Calculated properties

With AM05, we obtain for Heusler InCu2Zr an atomic volume of 16.0 A^3/atom. In experiments on it, the volume is 16.15 Å³/atom (diffraction).
With r2SCAN, we obtain for Ni2WTiB2 (space group Pmn2_1, #31) an atomic volume of 10.2 A^3/atom.
Calculations on RuMnBiO6 (space group P312, #149) with r2SCAN yield an atomic volume of 12.2 A^3/atom.
With r2SCAN+rVV10, we obtain for NiPuO2(OH)4·2H2O (space group I4, #79) an atomic volume of 7.9 A^3/atom.
With r2SCAN, we obtain for Rb2ZnGeO4 (space group Pc) an atomic volume of 16.5 A^3/atom.
Calculations on SrPdH3 (space group Pm-3m) with HSE06 yield an atomic volume of 11.2 A^3/atom.
Calculations on Np2LuCeO6 (space group P1, #1) with r2SCAN yield an atomic volume of 14.9 A^3/atom.
With HSEsol, we obtain for Be3Na2KSb3 (space group P-6m2, #187) an atomic volume of 24.0 A^3/atom.